First-principles data

Formula, Symmetry, Case, measured, Method, Remark, Result
BiSe2, C2/m, at 600 K, -, r²SCAN+rVV10, -, lattice thermal conductivity along the a axis 0.56 W/mK; lattice thermal conductivity along the b axis 1.1 W/mK; κL along c 0.69 W/mK
ordered W0.5Mo0.5F3, R-3, at 600 K, -, r²SCAN+U, -, lattice thermal conductivity 3.2 W/mK; lattice thermal conductivity without isotope scattering 3.2 W/mK; κph with boundary scattering for 100 nm grains 2.8 W/mK; phonon thermal diffusivity Dph 1.2 mm²/s; heat capacity at constant volume (Cv) 2.77 MJ/(m³ K); specific-heat-weighted anharmonic phonon linewidth in percent of frequency 7.8
Y2TeSe2, Immm, at 600 K, -, r²SCAN+rVV10, -, lattice thermal conductivity 2.2 W/mK; lattice thermal conductivity without isotope scattering 2.2 W/mK; κph with boundary scattering for 100 nm grains 1.8 W/mK; phonon thermal diffusivity Dph 1.7 mm²/s; heat capacity at constant volume (Cv) 1.30 MJ/(m³ K); specific-heat-weighted anharmonic phonon linewidth in percent of frequency 6.9
CdS, R3m, at 300 K, CdS (P63mc): thermal conductivity 0.2 W/(cm K) (300 K), r²SCAN+rVV10, -, lattice thermal conductivity 8.9 W/mK; lattice thermal conductivity without isotope scattering 9.3 W/mK; κph with boundary scattering for 100 nm grains 4.4 W/mK; phonon thermal diffusivity Dph 5.8 mm²/s; heat capacity at constant volume (Cv) 1.53 MJ/(m³ K); specific-heat-weighted anharmonic phonon linewidth in percent of frequency 0.92
Cs2Mo3O9(SeO3), P63, at 300 K, -, DFT-r2SCAN, -, lattice thermal conductivity 1.1 W/mK; lattice thermal conductivity without isotope scattering 1.1 W/mK; κph with boundary scattering for 100 nm grains 0.98 W/mK; phonon thermal diffusivity Dph 0.55 mm²/s; heat capacity at constant volume (Cv) 1.94 MJ/(m³ K); specific-heat-weighted anharmonic phonon linewidth in percent of frequency 2.6
Gd2TiO5, Pnma, at 300 K, -, DFT-r2SCAN, -, lattice thermal conductivity 2.2 W/mK; lattice thermal conductivity without isotope scattering 2.3 W/mK; κph with boundary scattering for 100 nm grains 1.8 W/mK; phonon thermal diffusivity Dph 0.91 mm²/s; heat capacity at constant volume (Cv) 2.46 MJ/(m³ K); specific-heat-weighted anharmonic phonon linewidth in percent of frequency 4.6
orthorhombic Ni4B3, -, at 300 K, -, DFT-r2SCAN, "metallic, and in good metals electrons carry most of the heat; the lattice part leaves out scattering by electrons, so may be too high", lattice thermal conductivity along the a axis 6.9 W/mK; lattice thermal conductivity along the b axis 9.7 W/mK; κL along c 8.1 W/mK
Dy3NiAlS7, P63, at 600 K, -, DFT-r2SCAN, -, lattice thermal conductivity 0.99 W/mK; lattice thermal conductivity without isotope scattering 0.99 W/mK; κph with boundary scattering for 100 nm grains 0.83 W/mK; phonon thermal diffusivity Dph 0.49 mm²/s; heat capacity at constant volume (Cv) 2.00 MJ/(m³ K); specific-heat-weighted anharmonic phonon linewidth in percent of frequency 4.6
Cr2S2IBr, Pmm2, at 300 K, -, r²SCAN+rVV10, -, lattice thermal conductivity along the a axis 14 W/mK; lattice thermal conductivity along the b axis 8.9 W/mK; κL along c 0.74 W/mK
CaAl2Si2-type BaCd2As2, P-3m1, at 300 K, "thermal conductivity 2.8 W/(m K) (polycrystal, 300 K, less the electrons' part), thermal conductivity 2.83 W/(m K) (polycrystal, 295 K, laser flash)", r²SCAN+rVV10, -, lattice thermal conductivity along the a axis 4.1 W/mK; lattice thermal conductivity along the b axis 4.1 W/mK; κL along c 2.9 W/mK
hexagonal Mn5Si3, -, at 600 K, -, DFT-r2SCAN, "metallic, and in good metals electrons carry most of the heat; the lattice part leaves out scattering by electrons, so may be too high", lattice thermal conductivity 4.1 W/mK; lattice thermal conductivity without isotope scattering 4.1 W/mK; κph with boundary scattering for 100 nm grains 3.4 W/mK; phonon thermal diffusivity Dph 1.3 mm²/s; heat capacity at constant volume (Cv) 3.16 MJ/(m³ K); specific-heat-weighted anharmonic phonon linewidth in percent of frequency 2.4
Ba2LaFeO6, Fm-3m, at 300 K, -, r²SCAN+U, -, lattice thermal conductivity 3.5 W/mK; lattice thermal conductivity without isotope scattering 3.6 W/mK; κph with boundary scattering for 100 nm grains 3.0 W/mK; phonon thermal diffusivity Dph 1.5 mm²/s; heat capacity at constant volume (Cv) 2.34 MJ/(m³ K); specific-heat-weighted anharmonic phonon linewidth in percent of frequency 2.5